Laboratory data

compound & method & unit cell volume \\
\hline
NdTa7O19 (P-6c2, Z = 2, diffraction) & experiment & 668.7 Å³, or 12.38 Å³ per atom \\
CdIn2O4 (Fd-3m, Z = 8, diffraction) & experiment & 770.1 Å³, or 13.75 Å³ per atom \\
NiSi2 (C1, Fm-3m, Z = 4) & experiment & 157.5 Å³, or 13.12 Å³ per atom \\
UMoC2 (Pnma, Z = 4) & experiment & 200.7 Å³, or 12.54 Å³ per atom \\
Sr10(PO4)6F2 (apatite, P63/m, Z = 1, synthetic) & experiment & 594.8 Å³, or 14.16 Å³ per atom \\
ThAu2Si2 (ThCr2Si2 type, I4/mmm, 10 atoms per cell, annealed at 500 C, X-ray powder diffraction) & experiment & 190.9 Å³, or 19.09 Å³ per atom \\
MnZrF6 (cubic, ordered ReO3 type, Fm-3m, Z = 4, X-ray powder diffraction) & experiment & 543.7 Å³, or 16.99 Å³ per atom \\
CuBi2O4 (P4/ncc, Z = 4, diffraction) & experiment & 417.1 Å³, or 14.90 Å³ per atom \\
HgBa2CuO4 (1201, P4/mmm, Z = 1, powder XRD) & experiment & 143.8 Å³, or 17.97 Å³ per atom \\
Tb2Ni2Zn (Immm, 10 atoms per cell, single crystal, single-crystal diffraction) & experiment & 184.4 Å³, or 18.44 Å³ per atom \\
LiH2N (I-4, Z = 8) & experiment & 260.8 Å³, or 8.15 Å³ per atom \\
Ti5Sn3 (D8_8, P63/mcm, 16 atoms per cell) & experiment & 305.1 Å³, or 19.07 Å³ per atom \\
YCrO3 (orthorhombic distorted perovskite, Pnma, 20 atoms per cell, ceramic, 300 K, Pbnm setting, powder XRD) & experiment & 218.3 Å³, or 10.91 Å³ per atom \\
Fe3P2H2O10 (P21/c, 34 atoms per cell, 110 K, diffraction) & experiment & 357 Å³, or 10.50 Å³ per atom \\
CdSnAs2 (chalcopyrite, I-42d, 16 atoms per cell, 298 K) & experiment & 442.1 Å³, or 27.63 Å³ per atom \\
VPt3 (I4/mmm, Z = 2) & experiment & 115.3 Å³, or 14.41 Å³ per atom \\
C14H18Cl2CsGe2I7N2 (Aem2, Z = 4, 150 K, diffraction) & experiment & 3152 Å³, or 17.13 Å³ per atom \\
CsAlH8N4 (P4/n, 28 atoms per cell, diffraction) & experiment & 308.7 Å³, or 11.03 Å³ per atom \\
Sr2IN (R-3m, hexagonal axes, Z = 3, diffraction) & experiment & 321.9 Å³, or 26.83 Å³ per atom \\
C4H10PO5N3 (P-1, 46 atoms per cell, 293 K, diffraction) & experiment & 446.8 Å³, or 9.71 Å³ per atom \\
V5Si3 (tetragonal, W5Si3 type, I4/mcm, 32 atoms per cell, high-temperature phase) & experiment & 422.7 Å³, or 13.21 Å³ per atom \\
C12H16I3KMnO15 (P1, 48 atoms per cell, 296 K, diffraction) & experiment & 581.2 Å³, or 12.11 Å³ per atom \\
KCoF3 (perovskite, Pm-3m, 5 atoms per cell) & experiment & 67.37 Å³, or 13.47 Å³ per atom \\
TlFe3(OH)6(SO4)2 (dorallcharite, R-3m, hexagonal axes, 78 atoms per cell) & experiment & 821.9 Å³, or 10.54 Å³ per atom \\